[measured] GdB6 (CaB6 type, Pm-3m, 7 atoms per cell): cell volume V = 70 Å³
[measured] PbMoO4 (wulfenite, I41/a, Z = 4): cell volume V = 356 Å³
[measured] CePdZn (P-62m, Z = 3): cell volume V = 190 Å³
[measured] FePH4NO4F (Pna21, Z = 8, diffraction): cell volume V = 894 Å³
[measured] LiGaCl3 (Pnma, 40 atoms per cell, diffraction): cell volume V = 903 Å³
[measured] CaSn3 (ordered Cu3Au type, Pm-3m, Z = 1): cell volume V = 107 Å³
[measured] BeTl2F4 (Pnma, 28 atoms per cell, 200 K, diffraction): cell volume V = 470 Å³
[measured] Y(OH)3 (hexagonal, P63/m, Z = 2): cell volume V = 121 Å³
[measured] RhSi (FeSi type, P213, Z = 4): cell volume V = 103 Å³
[measured] C16H16HgN2O8S2 (P-1, Z = 1, 293 K, diffraction): cell volume V = 482 Å³
[measured] Y2Ti2S2O5 (I4/mmm, 22 atoms per cell, powder X-ray diffraction): cell volume V = 325 Å³
[measured] ReSi (P213, Z = 4): cell volume V = 109 Å³
[measured] HoAu (Cmcm, Z = 4): cell volume V = 184 Å³
[measured] RbNiF3 (P63/mmc, Z = 6, diffraction): cell volume V = 423 Å³
[measured] Tb2Sn2O7 (cubic pyrochlore, Fd-3m, Z = 8, 300 K, X-ray and neutron powder diffraction): cell volume V = 1130 Å³
[measured] Be4Si2H2O9 (Cmc21, Z = 4, diffraction): cell volume V = 608 Å³
[measured] HoS (Fm-3m, 8 atoms per cell, diffraction): cell volume V = 161 Å³
[measured] LiCrGe2O6 (P21/c, Z = 4, 295 K, diffraction): cell volume V = 432 Å³
[measured] Nb6Co16Ge7 (G phase, Mg6Mn23 type, Fm-3m, 116 atoms per cell): cell volume V = 1510 Å³
[measured] YClO (R-3m, hexagonal axes, Z = 6): cell volume V = 345 Å³
[measured] Be3Fe4Si3SO12 (P-43n, Z = 2, diffraction): cell volume V = 558 Å³
[measured] InAs (F-43m, Z = 4, 300 K): cell volume V = 222 Å³
[measured] Mn3H8C6P2O10 (P21/c, Z = 2, 293 K, diffraction): cell volume V = 681 Å³
[measured] S (orthorhombic alpha, Fddd, 128 atoms per cell, 10 K, powder XRD): cell volume V = 3200 Å³
[measured] SrSnO3 (Pnma, 20 atoms per cell, diffraction): cell volume V = 263 Å³
[measured] K4CoMo4O15 (P-3, 48 atoms per cell, 298 K, diffraction): cell volume V = 746 Å³
[measured] ErZn (CsCl type, Pm-3m, Z = 1): cell volume V = 44 Å³
[measured] GdPdBi (F-43m, 12 atoms per cell, single crystal, XRD on crystal facets): cell volume V = 298 Å³
[measured] VBr3 (rhombohedral BiI3-type, R-3, hexagonal axes, 24 atoms per cell, 100 K, hexagonal setting, X-ray diffraction): cell volume V = 646 Å³
[measured] CeCr2Al20 (CeCr2Al20 type, Fd-3m, 184 atoms per cell): cell volume V = 3010 Å³
[measured] MoSe2 (2H hexagonal, P63/mmc, 6 atoms per cell, powder, 300 K, X-ray pair distribution function refinement): cell volume V = 121 Å³
[measured] Ir2P (antifluorite, Fm-3m, Z = 4): cell volume V = 170 Å³